Co2VGa (Fm-3m): theory against experiment

Net moment. Experiment gives 0.48 μB (saturation moment per atom), 0.487 μB (saturation moment per atom, L2_1) and 0.4825 μB (saturation moment per atom, L2_1 cubic full Heusler, 0 K, vibrating sample magnetometry). Calculations give 0.5 μB/atom with HSEsol, 0.5 μB/atom with r2SCAN, 0.5 μB/atom with optB88-vdW, 0.498 μB/atom with WC, 0.5 μB/atom with r2SCAN+D4, 0.5 μB/atom with rev-vdW-DF2, 0.499 μB/atom with PBEsol, 0.5 μB/atom with r2SCAN+rVV10, 0.5 μB/atom with optB86b-vdW, 0.5 μB/atom with PBE0, 0.5 μB/atom with revTPSS, 0.484 μB/atom with LDA, 0.265 μB/atom with HSE06 and 0.5 μB/atom with PBE.

Formation energy. In the lab it is -113.6 kJ/mol, or -0.2943 eV/atom (formation enthalpy, powder, 298 K, high-temperature direct synthesis calorimetry) and -113 kJ/mol, or -0.294 eV per atom (formation enthalpy, at 298 K, by direct synthesis calorimetry). Calculations give -0.351 eV/atom with LDA, -0.305 eV/atom with PBE, -0.337 eV/atom with PBEsol, -0.309 eV/atom with optB86b-vdW, -0.274 eV/atom with BEEF-vdW, with its ensemble's spread, -0.338 eV/atom with AM05, -0.305 eV/atom with vdW-DF3-opt2, -0.311 eV/atom with PET-OMat-S (machine-learned potential), -0.185 eV/atom with vdW-DF2, -0.311 eV/atom with PET-OMat (a learned potential that was trained on PBE), at its own relaxed structure and not DFT's, -0.404 eV/atom with MS2, -0.302 eV/atom with rev-vdW-DF2, -0.301 eV/atom with HSE06 and -0.318 eV/atom with r2SCAN.

Volume. Measurements give 12.08 Å³/atom (diffraction). Calculations give 11.96 Å³/atom with PET-OMat-S (machine-learned potential), 11.69 Å³/atom with vdW-DF3-opt2, 12.45 Å³/atom with BLYP, 12.17 Å³/atom with revPBE, 12.1 Å³/atom with BEEF-vdW, 11.58 Å³/atom with r2SCAN+rVV10, 12.42 Å³/atom with HSE06, 11.97 Å³/atom with SevenNet-0 (machine-learned potential), 11.48 Å³/atom with PBEsol, 11.12 Å³/atom with LDA, 11.96 Å³/atom with PET-OMat (a learned potential that was trained on PBE), at its own relaxed structure and not DFT's, 11.99 Å³/atom with PBE0, 11.69 Å³/atom with r2SCAN and 11.96 Å³/atom with PBE.

Lattice constant a. Measurements give 5.783 Å (L2_1 cubic full Heusler, 300 K, powder XRD) and 5.779 Å (Heusler). Calculations give 5.689 Å with r2SCAN+D3, 5.718 Å with r2SCAN, 5.687 Å with revTPSS, 5.852 Å with r2SCAN0, 5.835 Å with HSE06, 5.762 Å with PBE, 5.624 Å with LDA, 5.725 Å with r2SCANh, 5.669 Å with HSE06+D3, 5.696 Å with vdW-DF-cx, 5.767 Å with PBE0, 5.697 Å with PBE+D3, 5.684 Å with PBEsol and 5.797 Å with revPBE.